Computed values

crystal, symmetry, system, method, remark, result, expt.
Pt5BeSi2, P4/nmm, -, r2SCAN, -, crystal density 14.95 g/cc; E_compound − E_competing phases 19 meV atom⁻¹; cohesive energy Ec 5.94 eV/atom; electronic DOS g(EF) 0.24 per eV per atom, -
PtAg4Au3, C2/m, -, r2SCAN, -, shear elastic modulus 30.4 GPa; E-modulus 84.9 GPa; ν 0.40; crystal density 14.8 g/cc; incompressibility K 139 GPa; elastic anisotropy index Aᵁ 0.75, -
"Al0.5Ga0.5P0.6875Sb0.3125/GaAs0.3125P0.4375Sb0.25 heterojunction, pseudomorphic on GaAs(001)", -, -, HSE06+SOC, -, Ec(GaAs0.3125P0.4375Sb0.25) - Ec(Al0.5Ga0.5P0.6875Sb0.3125) 0.089 eV; Ev(Al0.5Ga0.5P0.6875Sb0.3125) - Ev(GaAs0.3125P0.4375Sb0.25) -0.173 eV; theoretical bandgap of Al0.5Ga0.5P0.6875Sb0.3125 1.493 eV; theoretical bandgap of GaAs0.3125P0.4375Sb0.25 1.409 eV, -
dicalcium hexaborate (Ca2B6O11), P2_1/c, "carbon replacing oxygen (CO), site 4e at 0.11 0.64 0.03", r2SCAN with HSE06 band edges, further charges may be stable, number of unpaired spins in charge state +4 0.00; number of unpaired spins in charge state +2 0.00; number of unpaired spins in charge state +1 1; number of unpaired spins in charge state 0 2; number of unpaired spins in charge state -1 1; number of unpaired spins in charge state -2 0.00, -
BaPt2Au, R-3m, -, r2SCAN, -, elastic stiffness constant C11 214 GPa; elastic stiffness constant C12 79.6 GPa; elastic stiffness constant C13 14.5 GPa; elastic stiffness constant C33 114 GPa; elastic stiffness constant C44 4.8 GPa; elastic stiffness constant C14 1.7 GPa, -
Ga4AsPSb2, I-4, -, PBEsol+D3(BJ), -, theoretical VBM–CBM gap 0.37 eV, -
KAgFe2I8, P-3, -, r2SCAN+U+rVV10, -, theoretical VBM–CBM gap 1.16 eV, -
Y2FePt3Si4, C222, "Lu substituting for Y, 1 in 6", PBEsol, -, energy of substitution 0.36 eV, -
Li2BaGeTe4, I-42m, -, "r2SCAN with independent particles and HSE06's gap, where absorption reaches 1 per μm", 1.21 eV above the gap, absorption onset (α = 1 μm⁻¹) 2.16 eV, -
Cs2MnP2Se6, P2_1/c, -, r2SCAN+rVV10, -, elastic stiffness constant C11 63.3 GPa; elastic stiffness constant C12 6.5 GPa; elastic stiffness constant C13 6.4 GPa; elastic stiffness constant C22 32.8 GPa; elastic stiffness constant C23 12.6 GPa; elastic stiffness constant C33 29.1 GPa, -
CaAg, Cmcm, -, PET-OMAD-S (machine-learned potential), -, average volume per atom 25.7 Å³/atom, volume 27.05 Å³/atom (diffraction)
Ti5Pd, P4/mmm, -, r2SCAN, -, net spin moment 0.00 μB per atom, -